Formula & Symmetry & System & Theory & Result & lab value \\
\hline
CuZn$_2$InS$_4$ & I-42m & cell parameters taken from CuZn$_2$GaS$_4$ & HSE & calculated E$_g$ (direct) 2.329 eV & - \\
BeMg3S2Se2 & R3m & -1.5% biaxial strain in the (10-10) plane & HSE & calculated E$_g$ (direct) 3.536 eV; directionally averaged hole effective mass (harmonic mean) 0.616 m0; total energy per atom referenced to zero strain 2.643 meV/atom; average of the two in-plane principal stresses (tension taken as positive) -1.058 GPa & - \\
Ba$_2$BiTaO$_6$ & R-3 & P = 6 GPa & GGA-PBEsol & calculated E$_g$ (direct) 2.284 eV & Ba2BiTaO6 (R-3): band gap = 3.2 eV (film, 40 nm, optical absorption) \\
C$_{13}$H$_{16}$Ru & P-1 & P = 2 GPa & SCAN+rVV10 & calculated E$_g$ (direct) 3.530 eV & - \\
Li$_3$ReO$_4$ & I-42m & - & HSEsol+SOC & calculated E$_g$ (direct) 2.048 eV & - \\
ordered BeSe$_{0.25}$Te$_{0.75}$ & P-4m2 & P = 6 GPa & HSE & calculated E$_g$ (direct) 2.382 eV & - \\
CsNa$_2$Bi & Pmmn & - & HSE12s & calculated E$_g$ (direct) 0.461 eV & - \\
CdBr$_2$ & I-42d & - & DD-r²SCANH & calculated E$_g$ (direct) 5.038 eV & CdBr2 (R-3m): band gap = 4.47 eV \\
Ba$_4$SbCl$_5$ & Immm & - & GW (G0W0@r²SCAN) & calculated E$_g$ (direct) 2.695 eV & - \\
Cu$_2$SiS$_3$ & Cmc2$_1$ & under biaxial strain of +2.25% in the (010) plane & GGA-PBEsol & calculated E$_g$ (direct) 1.244 eV & unstrained Cu2SiS3 (Cc): band gap = 2.56 eV (powder) \\
Sn$_2$PtS$_3$Se$_3$ & Cm & P = 3 GPa & DD-RSH-CAM & calculated E$_g$ (direct) 1.713 eV & - \\
Bi3InS6 & R3m & at 1.5 GPa & rMS-RPBEl & calculated E$_g$ (direct) 0.927 eV & - \\